{"compound": "fluorite-type HgF2", "system": "at 6 GPa", "method": "PBE", "volume [Å³ per atom]": 14.0, "observed": "HgF2 (Fm-3m) at ambient pressure: volume = 14.17 Å³/atom (diffraction)"}
{"compound": "cubic BAs", "system": "+3% biaxial strain in the (001) plane, other dimensions held", "method": "WC", "theoretical band gap [eV]": 0.73, "observed": "unstrained BAs (cubic (zinc blende), F-43m): band gap = 1.82 eV (single crystal, 300 K, UV-visible absorption)"}
{"compound": "trigonal B3As2Sb", "space_group": "P3m1", "method": "PBEsol", "bulk modulus [GPa]": 125}
{"compound": "monoclinic LiLaO2 (lithium lanthanum oxide)", "space_group": "P21/c", "method": "r2SCAN", "shear modulus [GPa]": 52.5, "Young's modulus [GPa]": 136}
{"compound": "cubic Co(0 0 1) surface", "space_group": "Fd-3m", "system": "7.5 Å film", "method": "PBE", "work function [eV]": 4.10, "observed": "Co (phase not stated): work function = 5 eV (typical literature value)"}
{"compound": "trigonal BeCdSSe", "space_group": "P3m1", "system": "-1.2% biaxial strain in the (0001) plane", "method": "PBEsol", "strain normal to the (0001) plane [%]": 0.644}
{"compound": "monoclinic Ba2Mg4Bi3As (barium magnesium bismuth arsenide)", "space_group": "Cm", "method": "PBEsol", "volume [Å³ per atom]": 31.5}
{"compound": "rhombohedral ordered GeTe0.5Se0.5", "space_group": "R3m", "method": "HSE06", "theoretical band gap [eV]": 0.76}
{"compound": "tetragonal SbSCl", "space_group": "P4/nmm", "method": "HSE06", "theoretical band gap [eV]": 0.24}
{"compound": "zincblende GaAs", "method": "PET-OMat-S (machine-learned potential)", "mean lattice thermal conductivity at 300 K [W/(m K)]": 31.44, "mean lattice thermal conductivity at 300 K with a single isotope of each element [W/(m K)]": 32.06, "observed": "thermal conductivity = 0.46 W/(cm K) (300 K)"}
{"compound": "L21 TiPd2Al", "method": "PBEsol", "formation energy [eV per atom]": -0.77}
{"compound": "xenotime-type LuPO4", "method": "a calculation of effective masses (r2SCAN on HSE06's structure, without spin-orbit coupling)", "mean hole mass [mₑ]": 3.42, "density-of-states mass of the electrons [mₑ]": 0.48, "electron mass in the lightest direction [mₑ]": 0.47, "electron mass in the heaviest direction [mₑ]": 0.51, "electrons' distance to the next band at their edge [eV]": 0.57, "density-of-states mass of the holes [mₑ]": 4.41}